We ran PBEsol+DMFT on LaRhSi₂ (Cmcm) (-1% uniaxial strain along [010]) and found that its electronic specific heat coefficient is 5.404 mJ/(mol K²). We ran PBEsol+DMFT on CaCo5 (P6/mmm) and found that its electronic specific heat coefficient is 143.52 mJ/(mol K²). We ran r2SCAN+rVV10 on RbKCa2Sb2 (P4mm) and found that its phonon entropy at 50 K is 52.8 J/(mol K), its phonon entropy at 100 K is 122.4 J/(mol K), its phonon entropy at 200 K is 213.6 J/(mol K), its phonon entropy at 298 K is 270.6 J/(mol K), its phonon entropy at 600 K is 373.8 J/(mol K) and its phonon entropy at 1000 K is 450.0 J/(mol K). We ran PBEsol+DMFT on kotulskite (PdTe) and found that its electronic specific heat coefficient is 2.526 mJ/(mol K²). In experiments on it, the Sommerfeld coefficient is 6.3 mJ/(mol K²) (below 10 K, from the heat capacity, on a polycrystal). We ran PBEsol+DMFT on Ta₃WRu₂ (P4/mmm) and found that its electronic specific heat coefficient is 10.068 mJ/(mol K²). We ran r2SCAN, harmonic on CuPdVO₆ (P4̄2₁m) and found that its r2SCAN first phonon gap ω_top/ω_bottom (no gap = 1) is 1.01, its DFT-r2SCAN zero point energy is 71.4 meV/atom and its harmonic vibrational entropy at 298 K from r2SCAN is 151.2 J/(mol K). We ran r²SCAN on MgAg₆In₂ (P4₂/mnm) and found that its ΔE_hull is 15 meV/atom, its cohesive energy per atom is 2.72 eV per atom, its DOS at the Fermi level is 0.27 per eV per atom, its unrenormalised electronic heat capacity coefficient is 5.76 mJ/(mol K²) and its mass density is 9.02 g/cc. When VNi₂Zn (Fm3̄m) is calculated with r²SCAN, the ΔE_hull is 50 meV/atom, the cohesive energy per atom is 4.04 eV per atom, the DOS at the Fermi level is 0.75 per eV per atom, the unrenormalised electronic heat capacity coefficient is 7.08 mJ/(mol K²) and the mass density is 8.28 g/cc. When MgZnNI (Pnma) is calculated with r²SCAN, the phonon entropy at 50 K is 18.4 J/(mol K), the phonon entropy at 100 K is 48.4 J/(mol K), the phonon entropy at 200 K is 92.8 J/(mol K), the phonon entropy at 298 K is 124.4 J/(mol K), the phonon entropy at 600 K is 187.6 J/(mol K) and the phonon entropy at 1000 K is 236.8 J/(mol K). We ran PBEsol+DMFT on V4W (R-3m) (at 4.5 GPa) and found that its electronic specific heat coefficient is 21.195 mJ/(mol K²). When PdAuZnGa (F4̄3m) is calculated with r²SCAN, the ΔE_hull is 87 meV/atom, the cohesive energy per atom is 3.32 eV per atom, the DOS at the Fermi level is 0.28 per eV per atom, the unrenormalised electronic heat capacity coefficient is 2.68 mJ/(mol K²), the mass density is 12.09 g/cc and the DFT+SOC formation energy is -0.363 eV per atom. We ran r²SCAN on Fe₃GaB (C2/m) and found that its ΔE_hull is 84 meV/atom, its cohesive energy per atom is 4.71 eV per atom, its DOS at the Fermi level is 0.37 per eV per atom, its unrenormalised electronic heat capacity coefficient is 4.40 mJ/(mol K²) and its mass density is 7.47 g/cc. When BaPtOsO₆ (P312) is calculated with r²SCAN, the ΔE_hull is 29 meV/atom, the cohesive energy per atom is 5.11 eV per atom, the DOS at the Fermi level is 0.16 per eV per atom, the unrenormalised electronic heat capacity coefficient is 3.33 mJ/(mol K²), the mass density is 7.47 g/cc and the DFT+SOC formation energy is -1.473 eV per atom. When Y2Au2GeSi (P-6m2) is calculated with r²SCAN, the ΔE_hull is 18 meV/atom, the cohesive energy per atom is 4.84 eV per atom, the DOS at the Fermi level is 0.38 per eV per atom, the unrenormalised electronic heat capacity coefficient is 5.34 mJ/(mol K²), the mass density is 8.86 g/cc and the DFT+SOC formation energy is -0.929 eV per atom. When Li₂PdH₂ (I4/mmm) is calculated with r²SCAN, the phonon entropy at 50 K is 7.0 J/(mol K), the phonon entropy at 100 K is 22.0 J/(mol K), the phonon entropy at 200 K is 56.0 J/(mol K), the phonon entropy at 298 K is 85.5 J/(mol K), the phonon entropy at 600 K is 152.0 J/(mol K) and the phonon entropy at 1000 K is 208.5 J/(mol K). We ran r²SCAN on Mn2NiCuN (P4/mmm) and found that its ΔE_hull is 68 meV/atom, its cohesive energy per atom is 4.25 eV per atom, its DOS at the Fermi level is 0.35 per eV per atom, its unrenormalised electronic heat capacity coefficient is 4.10 mJ/(mol K²) and its mass density is 7.16 g/cc.